- Na2ZnSnSe3S in No. 8: r2SCAN (remark: doubtful) hole mass (harmonic mean over directions) 1.094 m_e
- stannite CuZn2GaSe4 in No. 121, Zn_Ga, in the growth that favours it most: r2SCAN with HSE06 band edges formation energy with Fermi level in mid gap 0.07 eV
- SnBF4 in P21/c: r2SCAN interband ε2 (0.5 eV) 10, interband ε2 (0.75 eV) 7.3, interband ε2 (1 eV) 6.6, interband ε2 (1.25 eV) 5.6, interband ε2 (1.5 eV) 5.5, interband ε2 (2 eV) 9.6
- Cu2PO4 in No. 2: PBEsol+U electronic permittivity 4.24, ionic permittivity 7.88, refractive index 2.06, birefringence 0.181, reflectance below the gap 0.120, electronic polarisability 10.1 Å³ per formula unit
- monoclinic hafnium(IV) oxide, (Va_O + W_Hf) complex: HSE06 transition level above valence band (+4/+3) 2.23 eV, transition level below conduction band (+4/+3) 3.45 eV, transition level above valence band (+3/+2) 3.13 eV, transition level below conduction band (+3/+2) 2.55 eV, transition level above valence band (+2/+1) 3.24 eV, transition level below conduction band (+2/+1) 2.44 eV
- BaAu2SbAs in No. 11: r2SCAN+rVV10 states at the Fermi level per eV per atom of its element (Ba 5d) 0.21, states at the Fermi level per eV per atom of its element (Au 5d) 0.16, states at the Fermi level per eV per atom of its element (Sb 5s) 0.015, states at the Fermi level per eV per atom of its element (Sb 5p) 0.53, states at the Fermi level per eV per atom of its element (As 4s) 0.044, states at the Fermi level per eV per atom of its element (As 4p) 0.60
- double perovskite Sr2CrSbO6 in No. 12: r2SCAN+U shifted to the HSE06 gap refractive index at long wavelengths 1.97, electronic permittivity 3.86, refractive index at 589 nm 2.00, birefringence at long wavelengths 0.014, birefringence at 589 nm 0.015, Abbe number 36
- Cr2MnGa in No. 44: r2SCAN density 6.76 g/cm³
- TlAg5Te4 in No. 71: r2SCAN+rVV10 plasma frequency 2.78 eV, rms Fermi velocity 4.90 ×10⁵ m/s, resistivity times mean free path 35.1 ×10⁻¹⁶ Ω m², lowest plasma frequency 1.63 eV, highest plasma frequency 3.52 eV, resistivity times mean free path along best axis 23.7 ×10⁻¹⁶ Ω m²
- Cu2SiS3 in No. 36, +1% uniaxial strain along [100]: LDA calculated band gap 1.21 eV; vs measured: unstrained Cu2SiS3 (Cc): band gap 2.56 eV (powder)
- Sc5Se5S2 in C2/m: r2SCAN interband ε2 (3 eV) 10, interband ε2 (5 eV) 8.9
- Rb2HfIBr5 in No. 107: r2SCAN+rVV10 electron density of states mass 5.5 m_e, effective density of conduction states at 300 K 3.2e+20 per cm³, distance to the next conduction band 0.00 eV, hole mass 1.1 m_e, hole density of states mass 2.6 m_e, effective density of valence states at 300 K 1.1e+20 per cm³
- NaTcCl4 in No. 2: r2SCAN+rVV10 electrons per atom (filled shells, Tc 4d) 5.4, band centre from the valence band top (filled shells, Tc 4d) -2.96 eV, electrons per atom (filled shells, Cl 3p) 5.4, band centre from the valence band top (filled shells, Cl 3p) -2.25 eV
- tetragonal Cu2CdSnS4 (001) on a chalcopyrite MgGeP2 (001) substrate: r2SCAN+rVV10 work of separation 0.90 J/m², shortest distance across 2.26 Å, interface dipole 0.03 eV
- CaSn(SO4)3 in No. 161: r2SCANh volume 15.1 Å³/atom
- antimonic oxide (Sb2O5) in No. 63: r2SCAN shifted to the HSE06 gap refractive index at long wavelengths 1.90, electronic permittivity 3.63, refractive index at 589 nm 1.97, birefringence at long wavelengths 0.073, birefringence at 589 nm 0.139, onset of direct absorption at 1 per μm 3.37 eV; vs measured: Sb2O5 (C2/c): refractive index 2 (at 589 nm)